SrCo2Ga2(100) (P4/nmm), 8.3 Å film by DFT (PBEsol) => work function Φ 3.5 eV
Y2Mo4O15 (P2_1/c), n-type conduction by r2SCAN + SOC => Seebeck coefficient at 900 K and a carrier concentration of 1e+18 cm⁻³ -748 μV K⁻¹, Seebeck coefficient at 900 K and a carrier concentration of 1e+19 cm⁻³ -549 μV K⁻¹, Seebeck coefficient at 900 K and a carrier concentration of 1e+20 cm⁻³ -351 μV K⁻¹, Seebeck coefficient at 900 K and a carrier concentration of 1e+21 cm⁻³ -155 μV K⁻¹
CaOs2Ge2 (I4/mmm) by DFT (PBEsol) => E_form -0.2 eV atom⁻¹
Ba2Ag2SbAs (P-6m2) by r2SCAN+rVV10 => electron band mass 0.09 mₑ
Zr2N (I41/amd) by MACE-MPA-0 (machine-learned potential) => volume 16 Å³ per atom
LaIrC2 (Amm2) by r2SCAN meta-GGA => average interband ε₂ between 800 and 2500 nm 4.4
VPd4Al (P4/mmm) by r2SCAN meta-GGA => CIELAB lightness 82, CIE a* 1, b* coordinate in CIELAB colour space 4, C* 4
Na2SrThCl8 (P2/m) by r2SCAN+rVV10 => energy above the convex hull 80 meV/atom, cohesion energy 4.20 eV atom⁻¹, mass density 3.06 g/cm^3, formation energy per atom including spin-orbit coupling -2.448 eV atom⁻¹
Sb(0001) in contact with La2SiO5(−101) by r2SCAN+rVV10 (remark: this method failed a lab check: a work of adhesion's change between two substrates) => ideal work of separation 0.350 J m⁻², W_adh (upper limit 2 × metal surface energy) 0.351 J m⁻², Young contact angle θY 80.4 °
Sr2CaPBi (P4/mmm), at 1.5 GPa by HSEsol => computed bandgap 0.3 eV
L10 CoPt (P4/mmm), +3% biaxial strain in the (001) plane by MEAM (force field) => volume 14 Å³ per atom; vs experimental value: unstrained CoPt (P4/mmm): volume = 13.34 Å³/atom (diffraction)
HfS2 (Pnma) by PET-MAD-S 1.6 (machine-learned potential) => volume 18 Å³ per atom
BaLa8Co4 (I4/m) by r2SCAN meta-GGA => interband contribution to ε2 at 3 eV 13, interband contribution to ε2 at 5 eV 3.6
Sc2ZrSe (Cmcm) by r2SCAN meta-GGA => average Sc Bader charge 1.11 e, average Zr Bader charge -0.52 e, average Se Bader charge -1.71 e
HfCoGa5 (P4/mmm) by r2SCAN meta-GGA => second-order elastic constant C11 220 GPa, second-order elastic constant C12 48.3 GPa, second-order elastic constant C13 86.2 GPa, second-order elastic constant C33 221 GPa, second-order elastic constant C44 55.0 GPa, second-order elastic constant C66 53.5 GPa
GdAl3 (R-3m) by r2SCAN meta-GGA => incompressibility 73 GPa